Compound; Symmetry; Case; Method; Result; experiment
AlB2-type YB2; P6/mmm; -; GGA-PBEsol; "minimum optical phonon frequency ω_min at the Γ point (imaginary modes negative) 356.4 cm⁻¹; basal-plane ρ_e-ph at 300 K 12.16 μΩ-cm; phonon resistivity ρ_ph parallel to c at T = 300 K 14.89 μΩ-cm; EPC constant λ 0.380; electronic MFP λ_e (T = 300 K) 10.04 nm"; resistivity = 39 μΩ cm (AlB2 type, single crystal, in the basal plane), resistivity = 39 μΩ cm (300 K)
InSc2BN4; P2/m; -; PET-OMat-S (machine-learned potential); minimum optical phonon frequency ω_min at the Γ point (imaginary modes negative) -91.35 cm⁻¹; -
HfZrN2; P-6m2; -; GGA-PBEsol; minimum optical phonon frequency ω_min at the Γ point (imaginary modes negative) 156.3 cm⁻¹; -
hcp Mg; P6_3/mmc; -; PW91; minimum optical phonon frequency ω_min at the Γ point (imaginary modes negative) 94.11 cm⁻¹; -
Nowotny–Juza CdLiN; -; -; DFT-LDA; minimum optical phonon frequency ω_min at the Γ point (imaginary modes negative) 315.2 cm⁻¹; -
α-GaCuO2; -; under 10 GPa pressure; vdW-DF-cx; minimum optical phonon frequency ω_min at the Γ point (imaginary modes negative) 107.6 cm⁻¹; -
rocksalt NbC; Fm-3m; +2.4% [110] uniaxial strain; GGA-PBEsol; "minimum optical phonon frequency ω_min at the Γ point (imaginary modes negative) 514.2 cm⁻¹; EPC constant λ 0.851; electronic MFP λ_e (T = 300 K) 3.787 nm"; unstrained NbC (rock salt, Fm-3m): electron–phonon coupling constant = 0.6 (powder, by McMillan's formula, specific heat and Tc with McMillan formula)
KGeI2Br; P4/mmm; -; SevenNet-0 (machine-learned potential); minimum optical phonon frequency ω_min at the Γ point (imaginary modes negative) -126.9 cm⁻¹; -
LiBPbO4; I-4; -; GGA-PBEsol; "minimum optical phonon frequency ω_min at the Γ point (imaginary modes negative) 160.8 cm⁻¹; average high-frequency dielectric constant 4.625; average κ_L at 300 K 6.697 W/m-K; lattice contribution to the thermal conductivity normal to the c axis at 300 K 6.800 W/m-K; c-axis lattice thermal conductivity at 300 K 6.492 W/m-K; lattice thermal conductivity (κ_xx + κ_yy + κ_zz)/3 at 300 K with one isotope per element 6.735 W/m-K"; -
RhNaO2; R-3m; fixed CuRhO2 cell; GGA-PBE; minimum optical phonon frequency ω_min at the Γ point (imaginary modes negative) -187.7 cm⁻¹; -
TiSe2; I4_1/amd; -; GGA-PBEsol; minimum optical phonon frequency ω_min at the Γ point (imaginary modes negative) 53.89 cm⁻¹; -
hexagonal TiB2; -; -; GGA-PBE; minimum optical phonon frequency ω_min at the Γ point (imaginary modes negative) 510.6 cm⁻¹; -
MoAg2; Immm; -; EAM (force field); minimum optical phonon frequency ω_min at the Γ point (imaginary modes negative) 86.21 cm⁻¹; -
Al2Sr; Fd-3m; fixed LaAl2 cell; GGA-PBEsol; minimum optical phonon frequency ω_min at the Γ point (imaginary modes negative) 138.4 cm⁻¹; -
CaSiO3; R-3c; -; GGA-PBEsol; "minimum optical phonon frequency ω_min at the Γ point (imaginary modes negative) 119.9 cm⁻¹; average κ_L at 300 K 5.120 W/m-K; lattice contribution to the thermal conductivity normal to the c axis at 300 K 5.296 W/m-K; c-axis lattice thermal conductivity at 300 K 4.767 W/m-K; lattice thermal conductivity (κ_xx + κ_yy + κ_zz)/3 at 300 K with one isotope per element 5.135 W/m-K"; CaSiO3 (wollastonite, P-1): thermal conductivity = 4.03 W/(m K) (polycrystal, 298 K, average over crystal orientations), thermal conductivity = 2.6 W/(m K) (ceramic)
ZrVN; P4/nmm; -; PET-OMAD-S (machine-learned potential); minimum optical phonon frequency ω_min at the Γ point (imaginary modes negative) 157.8 cm⁻¹; -
AlBP2; P-4m2; under biaxial strain of -2.25% in the (110) plane, other dimensions fixed; GGA-PBEsol; minimum optical phonon frequency ω_min at the Γ point (imaginary modes negative) 163.9 cm⁻¹; -
MgCdBeS3; P3m1; -; PET-OMAD-S (machine-learned potential); "minimum optical phonon frequency ω_min at the Γ point (imaginary modes negative) 43.05 cm⁻¹; average κ_L at 300 K 6.530 W/m-K; lattice contribution to the thermal conductivity normal to the c axis at 300 K 8.222 W/m-K; c-axis lattice thermal conductivity at 300 K 3.146 W/m-K; lattice thermal conductivity (κ_xx + κ_yy + κ_zz)/3 at 300 K with one isotope per element 6.710 W/m-K"; -
zincblende SiGe; F-43m; under biaxial strain of -2.4% in the (001) plane, other dimensions fixed; DFT-LDA; minimum optical phonon frequency ω_min at the Γ point (imaginary modes negative) 436.1 cm⁻¹; -
YSi2; P6/mmm; -; GGA-PBEsol; minimum optical phonon frequency ω_min at the Γ point (imaginary modes negative) 137.5 cm⁻¹; -
cubic BAs; F-43m; (001) biaxial strain, ε = +1.5%; GGA-PBEsol; "minimum optical phonon frequency ω_min at the Γ point (imaginary modes negative) 675.4 cm⁻¹; average κ_L at 300 K 1123 W/m-K; lattice contribution to the thermal conductivity normal to the c axis at 300 K 1130 W/m-K; c-axis lattice thermal conductivity at 300 K 1110 W/m-K; lattice thermal conductivity (κ_xx + κ_yy + κ_zz)/3 at 300 K with one isotope per element 1281 W/m-K"; unstrained BAs (zincblende, F-43m): thermal conductivity = 1160 W/(m K) (single crystal, 298 K, natural boron, highest of many spots, time-domain thermoreflectance), thermal conductivity = 1200 W/(m K) (single crystal, two-step CVT growth), thermal conductivity = 1300 W/(m K) (single crystal, 298 K, nearly defect-free)
alpha-GeTe; R3m; +3% biaxial strain in the (11-20) plane; r²SCAN; minimum optical phonon frequency ω_min at the Γ point (imaginary modes negative) 101.5 cm⁻¹; -
Sn4ZnMgO10; Amm2; -; SevenNet-0 (machine-learned potential); minimum optical phonon frequency ω_min at the Γ point (imaginary modes negative) 70.78 cm⁻¹; -
β-cristobalite SiO2; I-42d; +1% [001] uniaxial strain; GGA-PBEsol; minimum optical phonon frequency ω_min at the Γ point (imaginary modes negative) 126.7 cm⁻¹; -